DFT results

Q: What does PBEsol give for BaPd2Ge [#59]?
A: The resistivity at 300 K of a square wire 8 nm wide is 23.5 μΩ cm.

Q: What does r2SCAN give for NbC [#194]?
A: The formation energy is -0.26 eV/atom.
Experimentally, NbC (Fm-3m) has a formation enthalpy of -140.45 kJ/mol (298 K).

Task: estimate the r²SCAN, harmonic result for ErCuSb2 [#129].
Answer: mean force constant of Sb by r2SCAN 114 N/m

Task: estimate the r2SCAN result for Na3Fe4O8 [C2/m] (remark: the magnetic order is undecided).
Answer: magnetic moment 0.00 μB/atom

Q: What does the study of a defect (r²SCAN, against HSE06's band edges) give for H at an interstitial site (H_i) in La2HfSe5 [#62]?
A: The defect's formation energy in mid-gap, under the growth that favours it is 1.76 eV and the formation energy of interstitial H⁺ at the valence-band top is 1.04 eV.

Q: What does r²SCAN+rVV10 give for BaB2Se4 [#66]?
A: The formation energy is -0.85 eV/atom.

Q: What does WC give for LaYNb2O8 [#5]?
A: The hole mass (harmonic mean over directions) is 1.764 m_e.

Q: What does PBEsol give for ScBiO3 [#155]?
A: The calculated smallest direct gap is 2.275 eV.

Q: What does r2SCAN give for RbLiI2 [#123]?
A: The electron effective mass is 0.37 m_e.

Task: estimate the PBEsol result for NbCoP [#62].
Answer: volume 12.4 Å³/atom

Task: estimate the isotropic Eliashberg theory in PBEsol result for CaCoSi [#129].
Answer: superconducting temperature by isotropic Eliashberg theory 0.0 K

Task: estimate the PBE result for Cd2BiCl [P-6m2].
Answer: volume 33.3 Å³/atom

Q: What does PBE give for Sn on the Al site (SnAl) (11-fold site) in Cu2Al3 [#164] (Sn doping level: 11.1%)?
A: The density of states within about 0.4 eV of the Fermi level is 0.326 states/eV per atom.

Q: What does r²SCAN+rVV10 give for skutterudite RhSb3?
A: The density is 7.79 g/cm³, the cohesive energy is 3.99 eV/atom and the states at Fermi level is 0.00 per eV per atom.
Experimentally, it has a density of 7.9 g/cm³ (skutterudite, 298 K, X-ray density).

Task: estimate the r²SCAN+rVV10 result for UB2O6 [#8].
Answer: magnetic moment 0.00 μB/atom

Task: estimate the r2SCAN result for RaOs2O6 [#63].
Answer: density 9.23 g/cm³ and cohesive energy 5.49 eV/atom

Q: What does r2SCAN give for PtGaSi [#216]?
A: The formation energy is -0.54 eV/atom.

Task: estimate the r2SCAN result for Sr2HgCd [#123].
Answer: magnetic moment 0.00 μB/atom

Task: estimate the r2SCAN result for GaBP2 [#156].
Answer: lowest optical phonon at the zone centre (negative if imaginary) 124.5 cm⁻¹

Task: estimate the PBE result for rosiaite-type SrSb2O6 ((0001)-plane biaxial strain: -3.6%) (remark: without LO-TO splitting).
Answer: highest zone-center phonon 662 cm-1

Task: estimate the r²SCAN+U result for Co2O(PO4) [Pnnm].
Answer: density 3.93 g/cm³ and energy above competing phases 55 meV/atom

Task: estimate the the Hubbard-I limit (on PBEsol, with multiplets scaled to measurement) result for YbBeGe [#129].
Answer: f ion's valence in the Hubbard-I limit 2

Task: estimate the Boltzmann equation in PET-OMAD (on a structure that the potential relaxed and DFT didn't) result for chalcopyrite CuBTe2 (temperature: 300).
Answer: free path beyond which half of the heat is carried at 300 K by the Boltzmann equation in a learned potential 100.1 nm

Q: What does PBEsol give for B1 RbF?
A: The Poisson's ratio (Hill average) is 0.286, the longitudinal speed of sound in a polycrystal is 3.502 km/s, the transverse speed of sound in a polycrystal is 1.917 km/s and the elastic Debye temperature is 226.9 K.
When it is measured, the Poisson's ratio is 0.299 (NaCl structure, polycrystal, 298 K, Voigt-Reuss-Hill average of single-crystal constants, from single-crystal elastic constants), the longitudinal speed of sound is 3.42 km/s (rock salt, polycrystal), the transverse speed of sound is 1.828 km/s (rock salt, 295 K, Hill average of single-crystal constants, ultrasonic pulse) and the Debye temperature is 216 K (NaCl structure, 298 K, from Debye-Waller factors, X-ray/neutron diffraction or Mossbauer).